## monoclinic RbAcCuO3 in C2/m
r2SCAN+U results
absolute value of the nuclear quadrupole coupling constant of copper: 17.2 MHz
highest nuclear quadrupole resonance frequency of copper: 8.62 MHz
actinium electric field gradient (Vzz): 20.4 ×10²¹ V/m²
EFG asymmetry parameter η at the Ac site: 0.04

## LaLuO3 in P2/c, 2 + 2 superlattice
TPSS results
conduction-band effective mass: 1.76 m_0

## Ga2Si2O7 in P21/c
DFT (r2SCAN) results
remark: with most of the surface rearranged
elongation of the crystal's equilibrium form: 1.19
flatness of the minimum-surface-energy crystal shape: 1.29
relative area of the most exposed facet family in the Wulff construction: 38 %
average surface energy γ_avg of the Wulff particle: 0.99 J/m2
formation energy of a 5-nanometer particle: -2.470 eV per atom
degree of sphericity of the equilibrium crystal habit: 0.856

## Mg2Nb2Ir3 in R-3m
DFT (r2SCAN) results
reflectance at a wavelength of 450 nm: 49 %
reflectance at a wavelength of 550 nm: 48 %
reflectance at a wavelength of 633 nm: 51 %
reflectance at a wavelength of 650 nm: 51 %

## tetragonal Pt9Al2Sb in P4/mmm
DFT (r2SCAN) results
absolute value of the nuclear quadrupole coupling constant of antimony: 79.7 MHz
highest nuclear quadrupole resonance frequency of antimony: 23.9 MHz

## orthorhombic MgMo2O5 in Cmcm, 300 K
r2SCAN+U results
phononic part of the thermal conductivity for heat flow along the crystallographic a axis: 7.4 W/(m K)
LTC along the b-axis: 5.9 W/(m K)
c-axis lattice thermal conductivity: 6.7 W/(m K)

## monoclinic Mg5CdS6 in C2/m, antisite cadmium on the sulfur sublattice (CdS), 4i Wyckoff site with reduced coordinates (0.24, 0, 0.76)
hybrid DFT (HSE06) results
remark: further charges may be stable
(+1/+2) level relative to the valence band maximum: 2.43 eV
(+1/+2) level's depth below the conduction band minimum: 0.64 eV
(0/+1) level relative to the valence band maximum: 2.65 eV
donor ionization energy (0/+1): 0.42 eV
acceptor ionization energy (−1/0): 2.92 eV
(−1/0) level's depth below the conduction band minimum: 0.15 eV

## monoclinic LuCu2O4(11-1) surface in C2/c, O termination above LuO, from the bulk band edges
hybrid DFT (HSE06) results
surface EA: 4.68 eV

## monoclinic Sc6C2AsSe3 in C2/m
DFT (r2SCAN) results
unscreened free-carrier plasma energy ħω_p: 2.84 eV
lowest bare plasma energy over all polarisations: 2.31 eV
lowest plasmon energy: 0.92 eV
above-plasmon transparency window width: 0.11 eV
opaque-surface solar absorptance α_sol: 65 %
visible light transmission (VLT) through a 10 nm film: 36 %

## orthorhombic Sr2ScAlTe5 in Cmc21
hybrid DFT (HSE06) results
calculated band gap Eg: 1.67 eV

## tetragonal CaY4Se5 in I4/m
DFT (r2SCAN) results
volume per atom: 24.1 Å³ per atom

## orthorhombic BiCdO2I in Cmcm
DFT (r2SCAN) results
calculated band gap Eg: 1.88 eV
experiment: BiCdO2I (alloy, I4/mmm): band gap 2.52 eV (nanostructure, optical absorption edge)

## BaSr2ZrO5 in Immm
r2SCAN shifted to the HSE06 gap results
photon energy hν at the 1 per micron onset of direct absorption: 5.02 eV
calculated energy difference ΔE (absorption onset minus band gap): 0.46 eV
photon energy hν at the 10 per micron onset of direct absorption: 5.50 eV
α_direct at λ = 589 nm: 0.00 per μm
photovoltaic efficiency limit of a 0.5 μm film from direct optical transitions: 0.0 %

## BaCaCu2As2 in P-3m1
DFT (r2SCAN) results
resistivity–mean free path product along the worst axis: 484 ×10⁻¹⁶ Ω m²

## monoclinic CuAg2In4 in C2/m
DFT (r2SCAN) results
average net Bader charge per Cu atom: -0.33 e
average net Bader charge per Ag atom: -0.37 e
average net Bader charge per In atom: 0.27 e

## InAs/In0.875Al0.125P0.6875Sb0.3125 heterojunction on a (001) GaSb substrate
HSE06 with spin–orbit coupling results
CBO (In0.875Al0.125P0.6875Sb0.3125 relative to InAs): 0.584 eV
VBO (InAs relative to In0.875Al0.125P0.6875Sb0.3125): -0.127 eV
calculated band gap Eg of InAs: 0.263 eV
calculated band gap Eg of In0.875Al0.125P0.6875Sb0.3125: 0.720 eV